KCdAu3(CN)6 (C2) / r2SCAN meta-GGA / volume per atom 20 A^3/atom; vs experimental value: KCdAu3(CN)6 (P312): volume 19.72 Å³/atom (300 K, diffraction)
Ca in 700 nm of Ga15In21N36, doped to 1e17 cm⁻³ / VASP (PBE+U) / trap energy E_T − E_V 0.4412 eV / log10 SRH carrier lifetime -8.51 s / open circuit voltage (Voc) 0.953 V / photovoltaic efficiency 7.76 % / log10 dark current -16.4 A/cm²
sodium lithium carbonate (NaLiCO3) (P-62m) / DD-r²SCANH / DD-r2SCANH minimum direct gap minus fundamental gap 0.00 eV
LiBF4 (P-43m) / DFT (PBE) / magnetic moment 0.0 μ_B/atom
VCuB (Pnma), treated as non-magnetic / r2SCAN meta-GGA / formation energy per atom -0.2 eV atom⁻¹
diyttrium trisulfide (Y2S3) (I-42d), treated as non-magnetic / r²SCAN+rVV10 / ρ_calc 4.25 g/cm³ / cohesive energy of the solid 5.98 eV atom⁻¹; vs experimental value: Y2S3 (P21/m): density 3.82 g/cm³, cohesive energy 5.91 eV per atom (heats of formation)
Nd3ZrSb5 (P6_3/mcm) / r²SCAN+rVV10 / formation energy per atom -1.1 eV atom⁻¹
zinc-blende GaSb (F-43m), -3% uniaxial strain along [001] / PET-MAD-S 1.6 (machine-learned potential) / volume per atom 29 A^3/atom
gadolinium indate (GdInO3) (P6_3/mmc) / r2SCAN meta-GGA / magnetic moment 0.0 μ_B/atom
Cs2RbSbO3 (P2_13), temperature: 300 / Boltzmann equation in r²SCAN / directionally averaged lattice contribution to the thermal conductivity at 300 K (DFT, r2SCAN) 0.57 W m-1 K-1 / lattice thermal conductivity along the least conductive direction at 300 K (BTE, r2SCAN) 0.57 W m-1 K-1 / max-to-min anisotropy ratio of the phonon thermal conductivity at 300 K from r²SCAN BTE calculations 1.00 / average phonon linewidth-to-frequency ratio at 300 K from the Boltzmann transport equation with r2SCAN 7.3 % / wave-like tunneling fraction of the lattice thermal conductivity at 300 K from the Boltzmann transport equation with r2SCAN 33 %
GdAgCuI5 (P21) / r2SCAN meta-GGA / ρ_calc 5.41 g/cm³ / E_hull (compound itself excluded from the hull) 37 meV atom⁻¹ / cohesive energy of the solid 3.04 eV atom⁻¹
Nd3C18Se2F5 (P1) / r²SCAN+rVV10 / ρ_calc 4.28 g/cm³ / E_hull (compound itself excluded from the hull) 71 meV atom⁻¹
GdPd2P2 (I4/mmm) / r2SCAN meta-GGA / ρ_calc 8.63 g/cm³ / E_hull (compound itself excluded from the hull) 11 meV atom⁻¹ / cohesive energy of the solid 4.81 eV atom⁻¹ / DOS at E_F 0.26 per eV per atom
TiTaO4 (Cmmm) / r²SCAN+rVV10 / lowest plasma energy E_p over electric-field directions 2.72 eV / flat-surface solar absorptance 69 % / plasmonic figure of merit −ε′/ε″ at 633 nm 0.00 / R(633 nm) 13 %
Na4MnH6 (Im-3m) / r2SCAN meta-GGA / ρ_calc 1.71 g/cm³ / cohesive energy of the solid 2.13 eV atom⁻¹
Tl5CrCl8 (Cmmm) / r²SCAN+U+rVV10 / ρ_calc 4.69 g/cm³ / E_hull (compound itself excluded from the hull) 78 meV atom⁻¹
KFe2P2 (I4/mmm), treated as non-magnetic / r2SCAN meta-GGA / ρ_calc 3.95 g/cm³ / cohesive energy of the solid 3.79 eV atom⁻¹ / DOS at E_F 0.70 per eV per atom
LiEu4B3N6 (Im-3m) / DFT (PBE) / ρ_calc 6.16 g/cm³ / E_hull (compound itself excluded from the hull) -14 meV atom⁻¹ / cohesive energy of the solid 5.36 eV atom⁻¹ / DOS at E_F 0.21 per eV per atom; vs experimental value: density 5.93 g/cm³ (cubic, X-ray density)
Yb3AgIn2 (P-3m1) / r2SCAN meta-GGA / B_0 49 GPa
wurtzite zinc monoxide, ε = +2.25% along [0001], all other strain components zero / PBE0@PBE / theoretical energy gap 3.2 eV; vs experimental value: unstrained ZnO (wurtzite, P63mc): band gap 3.37 eV (bulk)
SnP2O4F5 (I4/m) / r²SCAN+rVV10 / ρ_calc 2.77 g/cm³ / cohesive energy of the solid 4.67 eV atom⁻¹
Ti5Sn2Se12 (C2/m) / HSE06 hybrid DFT / theoretical energy gap 0.4 eV
Pt2In3 (P-3m1) / DFT (PBEsol) / volume per atom 20 A^3/atom
Na2ThP2 (R-3m) / r2SCAN meta-GGA / ρ_calc 4.47 g/cm³ / E_hull (compound itself excluded from the hull) 72 meV atom⁻¹ / cohesive energy of the solid 3.95 eV atom⁻¹
rock-salt calcium monotelluride / a calculation of effective masses (r²SCAN on HSE06's structure, without spin-orbit coupling) / smallest principal value of the conduction-band effective mass tensor 0.37 m_e / m*_e along the heaviest axis 0.37 m_e / electron density-of-states effective mass 0.97 m_e / energy of the next band above the CBM at the same k-point, relative to the CBM 2.10 eV / minimum CB to CB+1 separation ΔE_min around the CBM 2.04 eV / average hole effective mass 0.61 m_e
Rb3BrF2 (Immm) / r2SCAN meta-GGA / Fröhlich α_e 4.57 / E_b of the large electron polaron 114.3 meV / Fröhlich hole–LO-phonon coupling constant α 11.75 / ⟨ħω_LO⟩ 23 meV / electronic dielectric constant used for the polaron calculation 2.18 / static dielectric constant ε_0 in the Fröhlich polaron model 5.5
manganomanganic oxide (Mn3O4) (R-3m), double counting: following, kelvin: 600 / PBEsol+DMFT at 600 K, paramagnetic / DMFT band gap in the paramagnetic phase 1.6 eV / maximum single-axis long-lived local moment of the paramagnetic phase from DMFT 4.8 μB / max. local √⟨m_z²⟩ (DMFT) 4.86 μB
VCoGe (Pnma) / r2SCAN meta-GGA / shear modulus μ 81 GPa
Li3NdMg2Pt3 (Amm2) / r2SCAN meta-GGA (remark: 4f levels left out) / theoretical energy gap 0.0 eV
Gd2Pd5Pt (P4/mmm) / r2SCAN meta-GGA / maximum local moment m_max 7.02 μB / μ_0M 0.00 T / absolute value of the spin polarization at E_F 0.0 %
RaHgPo2 (I4/mcm) / r²SCAN+rVV10 / formation energy per atom -0.9 eV atom⁻¹
cubic Laves phase CaPd2 / r²SCAN, from the optical spectrum / Drude plasma energy ħω_p 3.81 eV